## La2Te4SeS in Amm2, at a temperature of 600 K
r2SCAN+rVV10 results
remark: metallic, and in good metals electrons carry most of the heat; the lattice part leaves out scattering by electrons, so may be too high
a-axis lattice thermal conductivity: 2.4 W m⁻¹ K⁻¹
lattice thermal conductivity along the b axis: 2.1 W m⁻¹ K⁻¹
lattice thermal conductivity along [001]: 0.35 W m⁻¹ K⁻¹

## CaGaSb2 in Pbam
DFT (r2SCAN) results
magnetic moment per atom: 0.00 Bohr magnetons per atom

## Zr6In5Ga in Immm
DFT (r2SCAN) results
avg. Bader vol. (Zr): 18.1 Å^3
avg. Bader vol. (In): 25.2 Å^3
avg. Bader vol. (Ga): 22.4 Å^3

## MgTa3C in Pm-3m
DFT (PBEsol) results
formation energy per atom: 0.00 eV/atom

## DyV2O4 in Fddd
r2SCAN+U results
crystallographic density D_x: 6.95 g/cm³
energy relative to the most stable decomposition products: 39 meV atom⁻¹

## Ba2SiSe4 in P21/m
an estimate of Ce³⁺'s light (PBEsol ΔSCF and a learned potential's force constants) results
Ce(III) luminescence Stokes shift (est.): 0.32 eV

## BaCa2P2 (10-11) surface in P-3m1
r2SCAN+rVV10 results
surface ionization energy: 3.39 eV

## scandium metaphosphate in Cc
DFT (r2SCAN) results
hull distance: 0.0 meV atom⁻¹
crystal binding energy relative to isolated atoms: 5.74 eV/atom
crystallographic density D_x: 2.72 g/cm³
experiment: ScP3O9 (I-43d): density 2.48 g/cm³